{"compound": "β-silicon nitride", "method": "HSE06", "calculated direct gap Eg^dir [eV]": 6.00, "measured": "Si3N4 (Fd-3m): band gap = 4.85 eV (powder, soft X-ray emission and absorption)"}
{"compound": "monoclinic Ga2Y4O9", "space_group": "#14", "method": "HSE06", "calculated direct gap Eg^dir [eV]": 5.33}
{"compound": "monoclinic C6H10Cl4CuN8", "space_group": "#14", "method": "HSE06", "calculated direct gap Eg^dir [eV]": 3.62}
{"compound": "orthorhombic MnMgO2", "space_group": "#59", "method": "HSE06", "calculated direct gap Eg^dir [eV]": 3.97}
{"compound": "monoclinic Mg(SCN)2·4H2O", "space_group": "#14", "method": "HSE06", "calculated direct gap Eg^dir [eV]": 5.39, "calculated Eg^SOC [eV]": 5.39}
{"compound": "orthorhombic SnGe3Te4", "space_group": "#31", "method": "GW (G0W0 from r2SCAN)", "calculated direct gap Eg^dir [eV]": 0.83, "Z(VBM)": 0.75, "quasiparticle weight at the conduction band minimum": 0.75, "calculated Eg^SOC [eV]": 0.76, "calculated minimum direct band gap with spin-orbit coupling [eV]": 0.76}
{"compound": "cubic FeEuKH6", "space_group": "#216", "method": "r2SCAN", "calculated direct gap Eg^dir [eV]": 0.28}
{"compound": "monoclinic SnBa2S4", "space_group": "#14", "method": "HSE06", "calculated direct gap Eg^dir [eV]": 3.03}
{"compound": "monoclinic AuCa2As", "space_group": "#11", "method": "HSE06", "calculated direct gap Eg^dir [eV]": 1.34, "calculated Eg^SOC [eV]": 0.83}
{"compound": "monoclinic Cs2Hf3O8", "space_group": "#11", "method": "r2SCAN0", "calculated direct gap Eg^dir [eV]": 3.44, "mass density [g cm⁻³]": 5.53}
{"compound": "monoclinic MoPaCr2O8", "space_group": "#5", "method": "r2SCAN+U", "calculated direct gap Eg^dir [eV]": 0.95, "calculated Eg^SOC [eV]": 0.93}
{"compound": "monoclinic VNbLaO6", "space_group": "#5", "method": "HSE06", "calculated direct gap Eg^dir [eV]": 3.07}
{"compound": "LiInSe2", "space_group": "Pna21", "method": "HSE06", "calculated direct gap Eg^dir [eV]": 2.66, "calculated Eg^SOC [eV]": 2.52, "calculated minimum direct band gap with spin-orbit coupling [eV]": 2.52, "measured": "band gap = 2.86 eV, band gap = 2.85 eV"}
{"compound": "thiospinel Rh4FeCuS8", "method": "HSE06", "calculated direct gap Eg^dir [eV]": 1.31}
{"compound": "cubic titanium tetrabromide", "method": "B3LYP", "remark": "it relaxed far from the starting structure", "calculated direct gap Eg^dir [eV]": 4.54}
{"compound": "RbTlSiS3", "space_group": "C2/m", "method": "HSE06", "calculated direct gap Eg^dir [eV]": 3.49, "calculated Eg^SOC [eV]": 3.06, "calculated minimum direct band gap with spin-orbit coupling [eV]": 3.31}
{"compound": "tetragonal AlAg2BO4", "space_group": "#82", "method": "HSE06", "calculated direct gap Eg^dir [eV]": 2.87}
{"compound": "rhombohedral Ga2Mg3Se6", "space_group": "#146", "method": "HSE06", "calculated direct gap Eg^dir [eV]": 2.36}
{"compound": "orthorhombic UMgAgS4", "space_group": "#74", "method": "r2SCAN", "calculated direct gap Eg^dir [eV]": 0.97, "calculated Eg^SOC [eV]": 0.85}
{"compound": "orthorhombic Zn2MgS3", "space_group": "#36", "method": "B3LYP", "calculated direct gap Eg^dir [eV]": 3.91, "mass density [g cm⁻³]": 3.22, "energy relative to competing phases [meV per atom]": 8}
{"compound": "monoclinic MgBiAgTe3", "space_group": "#11", "method": "HSE06", "calculated direct gap Eg^dir [eV]": 0.24, "calculated Eg^SOC [eV]": 0.00}